* wurtzite ZnS (P63mc), -1% biaxial strain in the (0001) plane: DFT-PBEsol out-of-plane strain normal to (0001) 0.640 %
* NHF6 (R3m): r²SCAN+rVV10 enthalpy of formation -0.72 eV per atom
* TiRh2Be (Fm-3m, #225): DFT-r2SCAN volume 12.7 A^3/atom
* TaSbO5 (I4mm, #107): PW91 lowest optical-branch frequency at the BZ center (negative for an imaginary mode) -153.6 cm-1
* Y2NiGe6 (Amm2, #38): DFT-r2SCAN density 6.49 g cm⁻³, E_compound − E_competing phases 24 meV/atom, cohesive energy per atom 4.56 eV per atom, total DOS at the Fermi energy 0.22 per eV per atom
* SiO2 (Imma): DFT-HSE06 net magnetization 0.00 μB per atom
* perovskite-type RbNbO3 (Amm2, #38): DFT-PBE volume 14.5 A^3/atom [observed: volume 13.63 Å³/atom (300 K, diffraction)]
* SrCaTi2O6 (Cmcm, #63), Fe substituting for Ti (Fe_{Ti}), 12.5% Fe-doped: PBE+U (remark: doubtful) calculated width of the largest electronic gap close to E_F 0.693 eV
* Li5TiB4 (R-3m, #166): DFT-r2SCAN line resistivity at 8 nm linewidth and 300 K (square cross-section, r2SCAN) 19.2 μΩ cm
* Mg2Ru2Ge (I4/mmm, #139): r²SCAN, for the best-conducting or the mean polarisation (remark: above a zero of ε1 at 1.44 eV that is too damped to count) lowest plasmon energy for the most conductive or the average polarisation 18.82 eV
* SnPbSi4Ge6 (Pmm2, #25), 2:2 superlattice: DFT-PBEsol volume 23.8 A^3/atom
* Tb3Ni4Cd2 (Amm2, #38): DFT-r2SCAN volume 18.5 A^3/atom
* La2U2O9 (P-3m1): DFT-r2SCAN calculated direct gap E_g^dir 1.83 eV
* CaRh (Pm-3m, #221): DFT-r2SCAN enthalpy of formation -0.26 eV per atom
* KHgF3 (R3c): DFT-HSE06 calculated E_gap 2.82 eV
* Li2BaSnS4 (I-42m, #121): DFT-PBE calculated direct gap E_g^dir 2.42 eV [observed: band gap 3.07 eV (tetragonal)]
* Sc9Ir4Ge (P63/mmc): DFT-r2SCAN enthalpy of formation -0.77 eV per atom
* NdCuOSe (P4/nmm, #129): DFT-r2SCAN enthalpy of formation -2.14 eV per atom
* Th3Sb2Te (P4/mmm, #123): DFT-r2SCAN density 10.21 g cm⁻³, E_compound − E_competing phases 93 meV/atom, cohesive energy per atom 5.25 eV per atom, total DOS at the Fermi energy 0.48 per eV per atom
* Si2H5Cl2 (P1, #1): r²SCAN+D4 volume 16.9 A^3/atom
* Y2WSiO8 (I-4, #82): DFT-HSE06 calculated E_gap 4.51 eV
* SrIn2Se2 (R-3m, #166): r²SCAN+rVV10, averaged at 300 K average hole effective mass 0.43 m_e
* Cr3Ir4O14 (Pnnm, #58): r²SCAN+U density 8.83 g cm⁻³, E_compound − E_competing phases 3 meV/atom, total DOS at the Fermi energy 0.29 per eV per atom
* MnNiBi (P4/nmm, #129): DFT-r2SCAN volume 18.4 A^3/atom
* BiSbSeTe2 (R3m, #160), ultrathin sheet, N = 3 layers: PBE+D3(BJ) cleaving energy 0.46 J/m2
* Li6SiS4I2 (Cc, #9): DFT-r2SCAN enthalpy of formation -1.33 eV per atom
* Cs2GaIBr6 (C2/c, #15): r²SCAN+rVV10 enthalpy of formation -1.28 eV per atom
* 2H-SiGe: GW (G0W0@PBE) calculated E_gap 0.86 eV [observed: Si0.5Ge0.5 (alloy, amorphous): optical gap 1.45 eV (film, hydrogenated a-Si,Ge:H, about 50 at.% Ge, glow discharge, Tauc plot)]
* RaAg2HgSb2 (P21/m, #11): r²SCAN+rVV10 net magnetization 0.00 μB per atom
* HfPtSi (Pnma, #62): PET-OMAD-S (machine-learned potential) (remark: without LO-TO splitting) maximum zone-center phonon frequency (no LO-TO splitting) 381 cm-1
* α-GeSe, ultrathin sheet, N = 4 layers: DFT-r2SCAN surface EA 3.71 eV [observed: GeSe (Pnma): surface electron affinity 4.27 eV (ionisation energy less the band gap)]
* greenockite (CdS), (0001) in-plane biaxial strain of +1%: DFT-PBEsol lowest optical-branch frequency at the BZ center (negative for an imaginary mode) 44.92 cm-1, mean phonon thermal conductivity κ_ph at a temperature of 300 K 14.46 W m-1 K-1, κ_ph(300 K) perpendicular to the c axis 14.52 W m-1 K-1, κ_L along the c axis at 300 K 14.35 W m-1 K-1, isotopically pure lattice thermal conductivity κ_pure at 300 K, averaged over x, y and z 15.21 W m-1 K-1 [observed: unstrained CdS (P63mc): thermal conductivity 20 W/(m K) (283 K, handbook value), thermal conductivity 20 W/(m K) (along c, 300 K); unstrained CdS (greenockite, P63mc): thermal conductivity 14 W/(m K) (in the basal plane)]